{"formula": "CrFe2Rh9", "sg": "No. 123", "xc": "r²SCAN", "volume [A^3/atom]": 13.5}
{"formula": "high-pressure orthorhombic WO2", "xc": "r²SCAN", "E_f [eV per atom]": -2.10, "expt.": "WO2 (P21/c): formation enthalpy -570 kJ/mol (298 K)"}
{"formula": "Sb2Se3", "sg": "C2/m", "case": "(201) surface, ending in Se over Se, Sb, Sb and Se, from the bulk band edges", "xc": "r2SCAN+rVV10", "CBM depth below vacuum [eV]": 4.77, "expt.": "Sb2Se3 (Pnma): surface electron affinity 4.15 eV"}
{"formula": "V2ZnC", "sg": "P63/mmc", "xc": "r²SCAN", "n(V 3d) per atom summed over filled states": 4.0, "occupied V 3d band center relative to the Fermi level [eV]": -2.35, "n(Zn 3d) per atom summed over filled states": 9.9, "occupied Zn 3d band center relative to the Fermi level [eV]": -6.90, "n(C 2p) per atom summed over filled states": 3.3, "occupied C 2p band center relative to the Fermi level [eV]": -4.53}
{"formula": "K5Te3", "sg": "No. 87", "xc": "HSE06 + spin-orbit coupling", "undoped electrical conductivity over relaxation time at 600 K [×10¹⁸ per Ω m s]": 0.045, "undoped electrical conductivity over relaxation time at 900 K [×10¹⁸ per Ω m s]": 0.67}
{"formula": "La2RhPt", "sg": "No. 11", "xc": "r²SCAN", "Fermi-level DOS projected onto La 5d orbitals (per eV per La atom)": 0.64, "Fermi-level DOS projected onto La 4f orbitals (per eV per La atom)": 0.061, "Fermi-level DOS projected onto Rh 4d orbitals (per eV per Rh atom)": 0.16, "Fermi-level DOS projected onto Pt 5d orbitals (per eV per Pt atom)": 0.092}
{"formula": "Pd3Au2Bi", "sg": "No. 123", "xc": "r²SCAN", "net spin moment [μB/atom]": 0.00}
{"formula": "orthorhombic ZnSiN2", "sg": "Pna21", "case": "Al on Zn's site, in the growth that favours it most", "xc": "r2SCAN with HSE06 band edges", "E_f(q = +1, EF = E_VBM) [eV]": -2.49, "E_f(q = 0, EF = E_VBM) [eV]": 2.31}
{"formula": "BaCa2MgSi2O8", "sg": "No. 147", "case": "Sb incorporated on the Si sublattice, on 1 of 6 sublattice sites", "xc": "r2SCAN+rVV10", "remark": "doubtful: it includes the strain energy of another functional's geometry", "substitution energy E_sub [eV]": 7.19}
{"formula": "Y2CoMnO6", "sg": "P21/c", "case": "(10-1) surface, ending in O over O and O", "xc": "r2SCAN+U", "sphere-integrated magnetisation of the outermost manganese atoms [μ_B]": 2.65, "sphere-integrated magnetisation of the outermost cobalt atoms [μ_B]": 2.48}
{"formula": "Fm-3m CdO(100) on Fm-3m Li2O(111)", "xc": "r2SCAN+rVV10 with HSE06 band edges", "valence-band offset (CdO minus Li2O) [eV]": 0.30, "conduction-band offset (CdO minus Li2O) [eV]": -5.49}
{"formula": "Fm-3m LaTe(100) on P41212 SiO2(001)", "xc": "r2SCAN+rVV10", "shortest interfacial contact distance [Å]": 2.20}
{"formula": "Ca2Au3InGe4", "sg": "No. 115", "xc": "r²SCAN", "n(Au 5d) per atom summed over filled states": 9.6, "occupied Au 5d band center relative to the Fermi level [eV]": -5.39, "n(In 5s) per atom summed over filled states": 1.1, "occupied In 5s band center relative to the Fermi level [eV]": -6.77, "n(In 5p) per atom summed over filled states": 2.2, "occupied In 5p band center relative to the Fermi level [eV]": -4.81}
{"formula": "Sr2Pd5Sb2", "sg": "P4/mmm", "xc": "r²SCAN", "Vzz at the Sb nucleus [×10²¹ V/m²]": 19.1, "asymmetry parameter η of the Sb EFG tensor": 0.00, "absolute value of eQV_zz/h at the antimony nucleus [MHz]": 250, "highest-frequency Sb NQR line [MHz]": 75.1}
{"formula": "MoNi3/Ge (111) metal-semiconductor junction", "xc": "r2SCAN with HSE06 band edges", "remark": "this method failed its lab check", "Schottky barrier to the conduction band [eV]": 0.54, "Schottky barrier to the valence band [eV]": 0.11}
{"formula": "hexagonal MnAs", "xc": "SCAN", "E_f [eV per atom]": -0.40, "expt.": "formation enthalpy -59.9 kJ/mol (powder)"}
{"formula": "BaCuBi", "sg": "P-6m2", "xc": "r2SCAN+rVV10", "Vzz at the Ba nucleus [×10²¹ V/m²]": -5.43, "asymmetry parameter η of the Ba EFG tensor": 0.00, "absolute value of eQV_zz/h at the barium nucleus [MHz]": 31.0, "highest-frequency Ba NQR line [MHz]": 15.5, "Vzz at the Cu nucleus [×10²¹ V/m²]": 8.28, "asymmetry parameter η of the Cu EFG tensor": 0.00}
{"formula": "CsTl3Sn4S6", "sg": "No. 4", "case": "temperature: 300", "xc": "Boltzmann equation in r2SCAN+rVV10", "mean phonon thermal conductivity κph at 300 K calculated using r2SCAN with van der Waals corrections [W/(m·K)]": 0.38, "lattice contribution to the thermal conductivity along the least conducting axis at 300 K, calculated by solving the BTE with the r²SCAN functional [W/(m·K)]": 0.28, "lattice thermal conductivity anisotropy ratio κ_max/κ_min at 300 K (BTE, r2SCAN)": 1.95, "average phonon linewidth-to-frequency ratio at 300 K from the Boltzmann transport equation with r2SCAN [%]": 6.86, "coherence fraction κC/(κP + κC) at 300 K from r2SCAN BTE calculations [%]": 48.96}
{"formula": "ordered Si0.5Sn0.5", "sg": "No. 51", "case": "biaxially strained by +1.2% in the (001) plane", "xc": "r²SCAN", "maximum first-shell bond length around silicon [Å]": 2.612, "εzz (z normal to the (001) plane) [%]": -0.967}
{"formula": "RbNiBr3", "sg": "P63/mmc", "case": "(11-20) surface, 10.9 Å film", "xc": "r²SCAN", "remark": "not the ground state", "surface energy per unit area [J/m2]": 0.17}
{"formula": "KGa3SnP4", "sg": "No. 156", "xc": "r2SCAN+rVV10", "volume [A^3/atom]": 22.8}
{"formula": "half-Heusler ZrPdSn", "case": "free holes", "xc": "HSE06 + spin-orbit coupling", "peak relaxation-time-normalized power factor at 300 K [×10¹⁰ W/(m K² s)]": 11, "peak relaxation-time-normalized power factor at 600 K [×10¹⁰ W/(m K² s)]": 35, "peak relaxation-time-normalized power factor at 900 K [×10¹⁰ W/(m K² s)]": 62}
{"formula": "brannerite-type ZnV2O6", "sg": "No. 12", "case": "N incorporated on the O sublattice, Wyckoff site 4i, x = 0.31, y = 0, z = 0.43", "xc": "r2SCAN with HSE06 band edges", "remark": "further charges may be stable", "unpaired-electron count n_unp at a net charge of +3": 0.00, "unpaired-electron count n_unp at a net charge of +2": 1, "unpaired-electron count n_unp at a net charge of +1": 0.00, "unpaired-electron count n_unp at a net charge of -1": 0.00}
{"formula": "InAs/AlAs0.0625Sb0.9375 on InAs(001)", "xc": "HSE06 + spin-orbit coupling", "conduction-band offset (AlAs0.0625Sb0.9375 minus InAs) [eV]": 1.363, "valence-band offset (InAs minus AlAs0.0625Sb0.9375) [eV]": -0.198, "calculated band gap Eg of InAs [eV]": 0.300, "calculated band gap Eg of AlAs0.0625Sb0.9375 [eV]": 1.465}
{"formula": "YF3 (010) (β-YF3 structure)/Pb (111) interface", "xc": "r2SCAN+rVV10", "remark": "this method failed a lab check: a work of adhesion's change between two substrates", "interface separation energy [J/m2]": 0.27, "work of adhesion (capped at twice the metal surface energy) [J/m2]": 0.27, "wetting angle θ [°]": 114}
{"formula": "CdMnSnO4", "sg": "No. 74", "case": "temperature: 300, mass of: Mn, mass: 112.4", "xc": "Boltzmann equation in r2SCAN+U, with Mn's mass set to 112.4", "remark": "without scattering by electrons or spins", "average lattice thermal conductivity at 300 K (BTE, r2SCAN+U) with the atomic mass of one element changed [W/(m·K)]": 8.75, "lattice thermal conductivity along the most conductive direction at 300 K from the Boltzmann transport equation (r2SCAN+U, atomic mass of one element changed) [W/(m·K)]": 10.42, "lattice thermal conductivity along the least conductive direction at 300 K (BTE, r2SCAN+U, atomic mass of one element modified) [W/(m·K)]": 7.90, "lattice thermal conductivity anisotropy ratio κ_max/κ_min at 300 K (BTE, r2SCAN+U, one element's mass changed)": 1.32, "directionally averaged lattice thermal conductivity of the isotopically pure crystal at 300 K from the Boltzmann transport equation using r²SCAN+U, with an altered atomic mass for one element [W/(m·K)]": 8.82, "κ_lat(300 K) along the a axis from the BTE with r2SCAN+U force constants and mass substitution on one element [W/(m·K)]": 7.90}
{"formula": "Rb4YbI6", "sg": "R-3c", "xc": "r2SCAN and r2SCAN+rVV10", "static relative permittivity": 5.7}
{"formula": "MnNb3O6", "sg": "No. 12", "xc": "HSE", "calculated smallest direct gap [eV]": 0.65}
{"formula": "columbite-type NiNb2O6", "case": "temperature: 600 K", "xc": "r2SCAN+U", "phonon thermal conductivity along the a axis [W/(m·K)]": 3.1, "lattice thermal conductivity along the b axis [W/(m·K)]": 3.1, "c-axis phonon thermal conductivity kph [W/(m·K)]": 4.5}
{"formula": "GaB2P2Sb", "sg": "No. 156", "xc": "SevenNet-l3i5 (machine-learned potential)", "incompressibility [GPa]": 88}
{"formula": "Ca3Si2As4", "sg": "No. 15", "case": "temperature: 300 K", "xc": "r²SCAN", "frequency ω at which the normalized cumulative κL of 100 nm grains reaches 50% [cm^-1]": 71, "frequency ω at which the normalized cumulative κL of 100 nm grains reaches 90% [cm^-1]": 135}
{"formula": "Cs5Au6", "sg": "No. 65", "xc": "r²SCAN", "crystal density [g/cm³]": 7.31, "formation energy ΔEcp relative to the most competing phases [meV per atom]": 16, "cohesive energy [eV per atom]": 2.52, "DOS at EF [per eV per atom]": 0.14}